When TiHfN (space group Cmmm) is calculated with r2SCAN meta-GGA, the electric field gradient Vzz at Hf is 19.0 ×10²¹ V/m², the quadrupole asymmetry parameter for hafnium is 0.69, the Hf quadrupolar coupling magnitude is 1552 MHz, the max. NQR freq. (Hf) is 316 MHz, the electric field gradient Vzz at Ti is 5.05 ×10²¹ V/m² and the quadrupole asymmetry parameter for titanium is 0.56. When In(Ga) (site 2 of 2) in Al3Ga4P7 (space group Imm2) (1 of 8 replaced) is calculated with PET-MAD-S 1.6 (machine-learned potential), the ΔE_sub is 0.4 eV. We ran r²SCAN+U on Ni2LiO4 (space group Imma) and found that its electron effective mass m* is 2.60 m_e. When Sr2Rh4GaSn3 (space group P-4m2) is calculated with r2SCAN meta-GGA, the NN Rh–Ga separation is 2.60 Å, the NN Rh–Sn separation is 2.60 Å and the NN Sr–Sn separation is 3.42 Å. When FeTi3V2(PO4)6 (space group R3) is calculated with r²SCAN+U, the C15 is -1.7 GPa. When Ti3NbNi12 (space group P4/mmm) is calculated with r2SCAN meta-GGA, the R(450 nm) is 69 %, the R(550 nm) is 63 %, the R(633 nm) is 68 % and the R(650 nm) is 67 %. When VBr3 (space group P-1) (T = 300 K) is calculated with r²SCAN+U+rVV10, the a-axis lattice thermal conductivity of a single 100 nm grain is 2.3 W/(m·K), the κL ∥ b (within one 100 nm grain) is 2.2 W/(m·K) and the κL along c in a single 100 nm grain is 0.94 W/(m·K). We ran r2SCAN meta-GGA on Tl2Ag2F7 (space group Cmmm) and found that its L* is 37, its colour parameter a* is 5, its b* coordinate in CIELAB colour space is 17 and its metric chroma C*ab is 18. We ran r²SCAN+U on FeCoCuF6 (space group P42nm) and found that its F 2p electron count per atom (filled states) is 5.7 and its centre of gravity of the occupied F 2p states with respect to the top of the valence band is -5.46 eV. We ran HSE06, with r²SCAN's spin-orbit correction on Ga5As3P2 (space group Imm2) (light: lamp, lifetime: 1, gap: HSE06, bands: semilocal) and found that its calculated energy gap of the cell's light-absorbing material is 1.72 eV. Experimentally, GaAs0.6P0.4 (alloy, F-43m) has a band gap of 1.91 eV (300 K). We ran r2SCAN meta-GGA on Sn2Ru3Ta2 (space group R3m) and found that its vibrational Helmholtz free energy at 50 K is 31 meV atom⁻¹, its vibrational Helmholtz free energy at 100 K is 28 meV atom⁻¹, its vibrational Helmholtz free energy at 200 K is 10 meV atom⁻¹, its vibrational Helmholtz free energy at 298 K is -18 meV atom⁻¹, its vibrational Helmholtz free energy at 600 K is -149 meV atom⁻¹ and its vibrational Helmholtz free energy at 1000 K is -382 meV atom⁻¹. When MgTiN2 (space group R-3m) is calculated with GGA-PBEsol, the minimum optical phonon frequency ω_min at the Γ point (imaginary modes negative) is 41.95 1/cm.